First-principles data

crystal, symmetry, system, method, atomic volume [Å3/atom], experiment
NiSb2O6, "Cmmm, no. 65", -, PBEsol, 11.3, -
Cs2Mo4O13, "P63, no. 173", -, r2SCAN+U, 19.7, -
AuSn2Sb, "R3m, no. 160", -, PET-OMAD-S (machine-learned potential), 25.7, -
Pt4Si3Ge, Pm, -2% uniaxial strain along [001], PET-MAD-S 1.6 (machine-learned potential), 15.4, -
BaGeP2, I-42d, -, r2SCAN+rVV10, 25.6, -
SrAg2, "P6/mmm, no. 191", -, HSE06, 27.5, SrAg2 (Imma): volume = 25.57 Å³/atom (diffraction)
ordered Sn0.3Ge0.1Si0.6, "R3m, no. 160", -, HSE06, 24.5, -
CuPtAg4, C2/m, -, PBEsol, 15.5, -
BaSrZnSe3, "Pnma, no. 62", -, r2SCAN+rVV10, 27.9, -
RbPCl4, "C2/m, no. 12", -, r2SCAN+rVV10, 31.7, -
monoclinic ZnAs2, -, -, BLYP, 25.8, volume = 23.29 Å³/atom (diffraction)
RbZnO, Immm, -, r2SCAN+rVV10, 24.4, -